Calculated properties

Cd4SSeTe2 (P-4m2) | DFT-PBEsol | unit-cell edge length a 4.417 Å | c-axis length 12.40 Å | ρ$_{calc}$ 5.599 g cm⁻³ | mean nearest-neighbor separation 2.660 Å
hexagonal KAgTe (P6$_3$/mmc) | DFT-PBEsol | unit-cell edge length a 4.737 Å | c-axis length 9.544 Å | ρ$_{calc}$ 4.915 g cm⁻³ | mean nearest-neighbor separation 3.033 Å
orthorhombic LaAuPb (Cmc2$_1$), Ce$_\text{La}$, 1/8 substitution | DFT-PBEsol | unit-cell edge length a 4.840 Å | cell length b 8.383 Å | c-axis length 7.740 Å | average distance from the dopant site to its 14 nearest neighbors 3.469 Å | lattice volume change on a per-atom basis -0.510 %
hexagonal Ce$_3$Ga$_3$Ge$_2$O$_{10}$S$_3$ (P$\bar{6}$2c) | rev-vdW-DF2 | unit-cell edge length a 10.133 Å | c-axis length 7.386 Å
cubic BaZrO$_3$ | r2SCAN+rVV10 | unit-cell edge length a 4.193 Å [experiment: a = 4.193 Å (cubic perovskite)]
monoclinic LuSbI$_6$ (C2), +1% equibiaxial strain in (001) | r2SCAN+D3(BJ) | unit-cell edge length a 7.528 Å | cell length b 13.03 Å | c-axis length 7.371 Å | ρ$_{calc}$ 5.161 g cm⁻³ | mean nearest-neighbor separation 2.984 Å | smallest first-neighbour distance of lutetium 2.976 Å
hexagonal Pr$_3$Ga$_3$Ge$_2$O$_{10}$S$_3$ (P$\bar{6}$2c) | DFT-PBEsol | unit-cell edge length a 10.060 Å | c-axis length 7.374 Å
Co3N (P6322) | DFT-r2SCAN | unit-cell edge length a 4.534 Å | c-axis length 4.276 Å | ρ$_{calc}$ 8.324 g cm⁻³ | mean nearest-neighbor separation 1.868 Å | smallest first-neighbour distance of cobalt 1.868 Å | longest Co–neighbour distance in the first coordination sphere 1.868 Å [experiment: Co3N (hexagonal close-packed): density 7.92 g/cm³]
cubic BaSi$_2$ (P4$_3$32), In$_\text{Si}$, 1/16 substitution | DFT-r2SCAN | unit-cell edge length a 6.796 Å | average distance from the dopant site to its 3 nearest neighbors 2.652 Å | lattice volume change on a per-atom basis 2.480 %
GaAl5P3Sb3 (Pm), In substituting for Al (site 4 of 5), 1 in 20 | DFT-r2SCAN | unit-cell edge length a 5.816 Å | cell length b 4.121 Å | c-axis length 12.38 Å | average distance from the dopant site to its 4 nearest neighbors 2.673 Å | lattice volume change on a per-atom basis 0.829 %
monoclinic SrAuO$_2$ (C2/m) | DFT-HSE06 | unit-cell edge length a 7.086 Å | cell length b 9.872 Å | c-axis length 3.639 Å | ρ$_{calc}$ 8.262 g cm⁻³ | mean nearest-neighbor separation 2.157 Å | ∠(a, c) of the conventional cell 90.06 degrees
triclinic Ta$_3$WS$_6$Te$_2$ (P1) | rVV10 | unit-cell edge length a 3.365 Å | cell length b 5.899 Å | c-axis length 13.59 Å
cubic Mg$_2$Si, Zr$_\text{Mg}$, 6.25% Zr substitution | DFT-r2SCAN | unit-cell edge length a 6.344 Å | average distance from the dopant site to its 4 nearest neighbors 2.724 Å | lattice volume change on a per-atom basis 0.275 %
tetragonal CaIrRuGe$_2$ (I$\bar{4}$m2) | DFT-r2SCAN | unit-cell edge length a 4.216 Å | c-axis length 10.12 Å | ρ$_{calc}$ 8.837 g cm⁻³ | mean nearest-neighbor separation 2.598 Å
La2AlSi (Pmc21) | DFT-r2SCAN | unit-cell edge length a 4.160 Å | cell length b 6.151 Å | c-axis length 8.626 Å
3R-TaSe$_2$ (R3m), under 4 GPa pressure | r2SCAN+D3(BJ) | unit-cell edge length a 3.401 Å | c-axis length 18.41 Å | ρ$_{calc}$ 9.152 g cm⁻³ | mean nearest-neighbor separation 2.571 Å | smallest first-neighbour distance of tantalum 2.570 Å | longest Ta–neighbour distance in the first coordination sphere 2.575 Å [experiment: TaSe2 (3R, R3m) at ambient pressure: a = 3.437 Å, density 8.6 g/cm³]
monoclinic Y$_6$ScAlN$_8$ (P2/m) | DFT-r2SCAN | unit-cell edge length a 5.856 Å | cell length b 3.364 Å | c-axis length 11.12 Å | ρ$_{calc}$ 5.520 g cm⁻³ | mean nearest-neighbor separation 2.355 Å | ∠(a, c) of the conventional cell 99.80 degrees
kyanite (Al$_2$SiO$_5$), +1.5% uniaxial deformation along [010] | DFT-HSE06 | unit-cell edge length a 5.568 Å | cell length b 7.232 Å | c-axis length 7.835 Å | ρ$_{calc}$ 3.634 g cm⁻³ | mean nearest-neighbor separation 1.716 Å | smallest first-neighbour distance of aluminum 1.816 Å [experiment: Al2SiO5 (P-1): a = 7.126, b = 7.852, c = 5.572 Å (single crystal, single-crystal X-ray diffraction, on the paper's own axes); unstrained Al2SiO5 (kyanite, P-1): density 3.6 g/cm³ (from specific gravity)]
monoclinic W$_3$Mo$_2$Ru$_3$ (Pm) | DFT-r2SCAN | unit-cell edge length a 5.480 Å | cell length b 4.419 Å | c-axis length 5.489 Å | ρ$_{calc}$ 14.36 g cm⁻³ | mean nearest-neighbor separation 2.646 Å | ∠(a, c) of the conventional cell 114.4 degrees
NaCl-type HoN | vdW-DF3-opt2 | unit-cell edge length a 4.842 Å [experiment: a = 4.874 Å (NaCl type)]
monoclinic K$_6$Fe$_2$O$_5$ (Cm) | DFT-HSE06 | unit-cell edge length a 6.885 Å | cell length b 11.50 Å | c-axis length 6.698 Å | ρ$_{calc}$ 2.671 g cm⁻³ | mean nearest-neighbor separation 2.235 Å | ∠(a, c) of the conventional cell 92.55 degrees
orthorhombic CdZn$_3$S$_4$ (Amm2), +0.8% equibiaxial strain in (001) | DFT-r2SCAN | unit-cell edge length a 3.915 Å | cell length b 7.865 Å | c-axis length 10.95 Å | ρ$_{calc}$ 4.303 g cm⁻³ | mean nearest-neighbor separation 2.363 Å | smallest first-neighbour distance of cadmium 2.489 Å
monoclinic BaSr$_4$O$_5$ (C2/m) | DFT-r2SCAN | unit-cell edge length a 12.30 Å | cell length b 3.698 Å | c-axis length 9.095 Å | ρ$_{calc}$ 5.242 g cm⁻³ | mean nearest-neighbor separation 2.554 Å | ∠(a, c) of the conventional cell 119.6 degrees
InAl3P3As (R3m) | DFT-r2SCAN | unit-cell edge length a 3.981 Å | c-axis length 39.10 Å
orthorhombic Cs$_3$Cu$_2$I$_5$ (Pnma) | DFT-HSE06 | unit-cell edge length a 10.398 Å | cell length b 11.784 Å | c-axis length 14.751 Å [experiment: a = 10.174, b = 11.653, c = 14.362 Å (diffraction, on the paper's own axes)]
orthorhombic As$_2$Se$_5$ (Fdd2) | DFT-PBEsol | unit-cell edge length a 11.75 Å | cell length b 29.70 Å | c-axis length 5.895 Å
BaVSSe2 (Amm2), spins ferromagnetic | DFT-PBEsol | unit-cell edge length a 5.773 Å | cell length b 6.749 Å | c-axis length 11.79 Å | ρ$_{calc}$ 5.472 g cm⁻³ | mean nearest-neighbor separation 2.602 Å
FeOCl (Pmmn) | r2SCANh | unit-cell edge length a 3.311 Å | cell length b 3.755 Å | c-axis length 8.177 Å [experiment: a = 3.79 Å (on the paper's own axes)]
monoclinic Ag$_2$TeS$_3$ (Cc) | DFT-HSE06 | unit-cell edge length a 6.857 Å | cell length b 11.66 Å | c-axis length 8.012 Å | ∠(a, c) of the conventional cell 114.0 degrees [experiment: a = 6.783, b = 11.567, c = 7.693 Å (single crystal, 300 K, single-crystal X-ray diffraction, on the paper's own axes)]
hexagonal Ta$_3$B$_2$S (P6$_3$/mmc) | DFT-PBEsol | unit-cell edge length a 3.296 Å | c-axis length 16.67 Å | ρ$_{calc}$ 12.64 g cm⁻³ | mean nearest-neighbor separation 2.294 Å
tetragonal Mn$_2$FeCoN$_4$ (I$\bar{4}$) | DFT-r2SCAN | unit-cell edge length a 4.198 Å | c-axis length 8.510 Å
orthorhombic SrHfO$_3$ (Cmcm) | DFT-r2SCAN | unit-cell edge length a 3.206 Å | cell length b 10.81 Å | c-axis length 7.777 Å | ρ$_{calc}$ 7.739 g cm⁻³ | mean nearest-neighbor separation 2.172 Å | smallest first-neighbour distance of strontium 2.473 Å [experiment: SrHfO3 (orthorhombic perovskite, Pnma): density 7.6 g/cm³]